Computed values

4H-SiC in P63mc, B on C's site next to S on C's site by r2SCAN meta-GGA => complex binding energy for (B$_{C}$–S$_{C}$)$^{•}$ from B$_{C}$′ + S$_{C}^{••}$ (positive if bound) 1.00 eV, complex binding energy for (B$_{C}$–S$_{C}$)$^{×}$ from B$_{C}$′ + S$_{C}^{•}$ (positive if bound) 0.63 eV, complex binding energy for (B$_{C}$–S$_{C}$)′ from B$_{C}$′ + S$_{C}^{×}$ (positive if bound) 0.34 eV
NaNbO2F2 in P21/c by r2SCAN meta-GGA => C$_{11}$ 53.3 GPa, C$_{12}$ 27.6 GPa, C$_{13}$ 37.2 GPa, C$_{22}$ 104 GPa, C$_{23}$ 28.8 GPa, C$_{33}$ 122 GPa
zincblende BeO, -1% biaxial strain in the (110) plane by HSE06 hybrid DFT => calculated lowest direct bandgap 9.629 eV [measured: unstrained BeO (wurtzite, P63mc): band gap = 10.63 eV (77 K, direct)]
tetragonal AuPd$_5$Mg$_2$ in I4/mmm by r2SCAN meta-GGA => L* (CIELAB colour) 80, CIELAB a* 2, yellowness (b*) -2, CIE 1976 a,b chroma 2
TlCu2F8 in I422 by r2SCAN meta-GGA => DOS at E$_F$ with SOC 0.38 per eV per atom
hexagonal Rh$_3$BSb in P6$_3$/m by r2SCAN meta-GGA => net magnetization 0.00 μ_B/atom
Ga3AlO6 in P-1, electrons by HSE06+SOC => Seebeck coefficient α for a doping density of 1e+18/cm³ at 900 K -486 uV/K, Seebeck coefficient α for a doping density of 1e+19/cm³ at 900 K -291 uV/K, Seebeck coefficient α for a doping density of 1e+20/cm³ at 900 K -120 uV/K
hexagonal AuRbCl$_2$ in P6$_3$/mmc by r2SCAN+rVV10 => nearest-neighbour Au–Cl distance 2.27 Å, nearest-neighbour Rb–Cl distance 3.25 Å
amorphous Ta50N28B22 by r2SCAN meta-GGA (remark: a learned potential made the glass) => dens. 13.1 g/cm³
tetragonal Ag$_3$ScY$_2$ in P4/mmm by WC => DOS near E$_F$ (about ±0.2 eV) 0.701 states/eV per atom
orthorhombic ZrScCuSe$_4$ in Imma by HSE06 hybrid DFT => calculated min. direct gap 0.42 eV, calculated E$_g$ (with SOC) 0.31 eV, calculated SOC-corrected minimum direct gap 0.31 eV
monoclinic NpCu$_2$Tl$_2$S$_4$ in C2/m, at 300 K by r2SCAN meta-GGA => phonon thermal conductivity along the a axis 0.78 W m⁻¹ K⁻¹, lattice thermal conductivity along the b axis 0.91 W m⁻¹ K⁻¹, lattice thermal conductivity along the c axis 0.37 W m⁻¹ K⁻¹
Sn5W8O22 in P63/m by r2SCAN meta-GGA => net magnetization 0.00 μ_B/atom
monoclinic InSb$_2$Se$_3$ in C2/m by r2SCAN+rVV10 => mass per unit volume 5.56 g/cm³, signed distance to the hull of all other phases (positive above) 88 meV/atom, atomization energy per atom 3.05 eV atom⁻¹, DOS(E$_F$) 0.01 per eV per atom
Sr3Y3ScS8 in R-3m by r2SCAN meta-GGA => shear modulus G 41.8 GPa, Young modulus 103 GPa, ν 0.24, mass per unit volume 3.72 g/cm³, incompressibility K 65.7 GPa, universal anisotropic index 0.69
phenacite-type WLi$_2$O$_4$ by HSE06 hybrid DFT => clamped-ion dielectric permittivity ε(∞) 2.64, index of refraction (n) 1.62, double refraction 0.002, normal-incidence reflectance below the band gap 0.056, electronic part of the polarisability (α$_{el}$) 7.96 Å³ per formula unit [measured: refractive index = 1.658 (powder, at 589 nm, in the basal plane, grain immersion)]
rhombohedral Pt$_3$Mg$_2$O$_8$ in R$\bar{3}$m by r2SCAN meta-GGA => bulk modulus K 145 GPa
tetragonal GaZn$_2$AgSe$_4$ in I$\bar{4}$2m by HSE06+D3 => calculated bandgap energy 1.96 eV
AuNpN in P4/nmm, (001) surface by r2SCAN meta-GGA => E$_{surf}$ 0.94 J/m2
tetragonal Rh$_5$Ta$_4$Sb$_5$ in I$\bar{4}$ by r2SCAN meta-GGA (remark: without LO-TO splitting) => maximum zone-center phonon frequency (no LO-TO splitting) 240 1/cm
monoclinic OsSc$_4$Cl$_4$ in C2/c by r2SCAN+rVV10 => mass per unit volume 4.38 g/cm³, signed distance to the hull of all other phases (positive above) -79 meV/atom, atomization energy per atom 5.15 eV atom⁻¹
monoclinic Al$_3$AsSb$_2$ in Cm by PET-MAD-S 1.6 (machine-learned potential) => formation enthalpy -0.03 eV atom⁻¹
rhombohedral HfMgAs$_2$ in R$\bar{3}$m by r2SCAN meta-GGA => visible light transmittance of a 10 nm film 39 %, energy width ΔE of the hyperbolic window 0.00 eV, ⟨ε$_2$^inter⟩ (800–2500 nm) 4.9
orthorhombic VTi$_3$C$_2$(011) in Imma, terminated by C over 2 Ti by r2SCAN meta-GGA => outward shift δz of outer C atoms with respect to mid-slab -1.05 Å